At the DFT-r2SCAN level, MoNbTaTi in #44 shows a field gradient Vzz (Ti) of -0.87 ×10²¹ V/m², a field gradient's asymmetry (Ti) of 0.16, a quadrupole coupling size (Ti) of 5.19 MHz, a highest NQR line (Ti) of 1.11 MHz, a field gradient Vzz (Ta) of -10.5 ×10²¹ V/m² and a field gradient's asymmetry (Ta) of 0.40.
According to DFT-r2SCAN, a randomly mixed alloy of BaTi0.619Sn0.381O3 in #221 has a volume of 13.4 Å³ per atom.
According to DFT-r2SCAN, BiTi2S in #160 has a quadrupole coupling size (S) of 2.07 MHz and a highest NQR line (S) of 1.04 MHz.
According to LAK, RhTi2 in #139 (ε_biax = -1.2% in the (001) plane) has a mean Fermi velocity of 4.447 10⁵ m/s, an energy relative to the unstrained cell of 4.458 meV/atom and a mean in-plane stress, positive in tension of -3.487 GPa.
According to DFT-r2SCAN, OsMg3O6 in #148 has a volume of 10.8 Å³ per atom.
At the r2SCAN+rVV10 level, the (110) surface of In3AlAs4 in P-43m shows a surface semilocal electron affinity of 4.34 eV and a surface semilocal ionisation energy of 5.26 eV.
According to DFT-r2SCAN, Al8Cr4Yb in #139 has a mean field temperature of 2610 K.
According to MACE-MPA-0 (machine-learned potential), Zn2Cd5Se3Te4 in #160 has a lowest optical phonon at the zone centre (negative if imaginary) of 17.20 cm⁻¹.
At the r2SCAN+rVV10 level, VBa3S5 in #62 (temp. 300 K) shows a frequency below which heat is carried in 100 nm grains (50%) of 35 cm-1 and a frequency below which heat is carried in 100 nm grains (90%) of 110 cm-1.
According to DFT-PBEsol, As on the Bi site in Bi4SnSc5 in #87 (1/12 substitution) has a substitution energy of -1.14 eV.
According to DFT-r2SCAN, IrBi6O12 in #148 has a gap slope with pressure of -34.3 meV/GPa, a calculated gap slope with log volume of 2.56 eV, a calculated least direct gap slope with log volume of 2.20 eV, a log moment slope with log volume of 0.72 and a hydrostatic bulk modulus of 74.8 GPa.
At the r2SCAN with HSE06 band edges level, a missing O atom in CaFe2O4-type strontium indate (4c (0.48, 0.25, 0.28)) (remark: further charges may be stable) shows a transition level above valence band (+2/+1) of 2.54 eV, a transition level below conduction band (+2/+1) of 0.92 eV, a transition level above valence band (+1/0) of 2.75 eV and a transition level below conduction band (+1/0) of 0.71 eV.
According to r2SCAN with HSE06 band edges, a strontium/Ga2AsP(001) Schottky contact (remark: this method failed a lab check: a barrier's change between two contacts on one III–V crystal; this method failed a lab check: a barrier's change between two nitrides or other such compounds on Si or Ge) has an electron barrier of 0.76 eV and a hole barrier of 1.05 eV.
At the DFT-r2SCAN level, Cd2Dy in #191 shows a plasma energy of 5.4 eV, a root mean square Fermi speed of 0.64 ×10⁶ m/s, a states of both spins at Fermi level of 0.66 per eV per atom, an electron phonon coupling lambda of 0.66, a transport electron phonon coupling of 0.77 and a phonon energy below which half of the transport coupling lies of 6.2 meV.
At the DFT-r2SCAN level, GaRh3Sb in #187 shows a density of 10.07 g/cm³, an energy above competing phases of 125 meV/atom, a cohesive energy of 4.71 eV/atom and a states at Fermi level of 0.89 per eV per atom.
At the DFT-HSE06 level, Li4P2S6 (lithium hexathiohypodiphosphate) in #164 shows a calculated band gap of 3.72 eV. Experimentally, Li4P2S6 (trigonal P321) has a band gap of 3.74 eV (powder, diffuse reflectance spectroscopy).
At the DFT-r2SCAN level, BiYO2S in #156 shows a bulk modulus of 114 GPa.
According to PET-MAD-S 1.6 (machine-learned potential), Sr2PtZn in R3m has a lowest optical phonon at the zone centre (negative if imaginary) of 80.97 cm⁻¹.
At the DFT-r2SCAN level, epsilon-niobium mononitride shows a volume of 10.9 Å³ per atom. Experimentally, NbN (Fm-3m) has a volume of 10.50 Å³/atom (diffraction).
At the PET-OMat-S (machine-learned potential) level, ordered ReSTe0.75Se0.25 in #160 shows a volume of 21.1 Å³ per atom.
At the HSE12s level, LaHO2 in #11 shows a calculated smallest direct gap of 5.854 eV.
At the r2SCAN with HSE06 band edges level, Al on the Ga site in Ga3O7P in #160 shows a zero phonon line (electron capture at charge +1) of 4.34 eV, a relaxation energy (electron capture at charge +1) of 1.47 eV, a mean phonon energy (electron capture at charge +1) of 61 meV, a lower bound on the Huang Rhys factor (electron capture at charge +1) of 24.1, a classical barrier to nonradiative capture (electron capture at charge +1) of 1.39 eV and an emission peak if radiative (electron capture at charge +1) of 2.87 eV.
According to DD-RSH-CAM, Al on the Mg site in ordered Mg0.75Hg0.25S in #215 has a transition level above valence band (+1/0) of 3.76 eV and a transition level below conduction band (+1/0) of 0.04 eV.
According to DFT-r2SCAN, ordered W0.5Mo0.5NiP2 in #187 has a permittivity at 633 nm (ε1) of 12 and a permittivity at 633 nm (ε2) of 19.